Laboratory data

Task: give the experimental result for CaAs2O6 (PbSb2O6 type, P-31m, 9 atoms per cell).
Answer: conventional cell volume 102.6 Å³

Task: give the experimental result for Rb4U5Cl2O16 (P21/c, Z = 2, 296 K, diffraction).
Answer: conventional cell volume 1009 Å³

Task: give the experimental result for ZrNi5 (F-43m, Z = 4, powder X-ray diffraction).
Answer: conventional cell volume 302.1 Å³

Task: give the experimental result for Ti2Co (cubic, Fd-3m, 96 atoms per cell, X-ray diffraction).
Answer: conventional cell volume 1438 Å³

Q: What conventional cell volume has been measured for Ag3PO4 (P-43n, Z = 2, diffraction)?
A: 215.5 Å³.

Q: What conventional cell volume has been measured for Cr3Ge (A15, Pm-3n, 8 atoms per cell)?
A: 100.2 Å³.

Task: give the experimental result for K5Li2NdF10 (Pnma, Z = 4, diffraction).
Answer: conventional cell volume 1109 Å³

Task: give the experimental result for NiAs (P63/mmc, Z = 2, diffraction).
Answer: conventional cell volume 56.75 Å³

Q: What conventional cell volume has been measured for Sr2ZrMnO6 (Fm-3m, Z = 4, polycrystal, X-ray diffraction)?
A: 481.9 Å³.

Task: give the experimental result for RbDy2Ag3Te5 (Cmcm, 44 atoms per cell, 293 K, diffraction).
Answer: conventional cell volume 1337 Å³

Q: What conventional cell volume has been measured for NaSbO3 (brizziite, R-3, hexagonal axes, Z = 6)?
A: 387.7 Å³.

Q: What conventional cell volume has been measured for La2In8Ir (P4/mmm, Z = 1, 293 K, diffraction)?
A: 272.7 Å³.

Task: give the experimental result for CeP (NaCl type, Fm-3m, Z = 4).
Answer: conventional cell volume 205.1 Å³

Task: give the experimental result for H14PtC6N2Cl2O2 (Pc, 54 atoms per cell, 100 K, diffraction).
Answer: conventional cell volume 568.1 Å³

Q: What conventional cell volume has been measured for K3As (P63/mmc, Z = 2, diffraction)?
A: 296 Å³.

Task: give the experimental result for NdRhO3 (Pnma, 20 atoms per cell, synchrotron X-ray powder diffraction).
Answer: conventional cell volume 240.5 Å³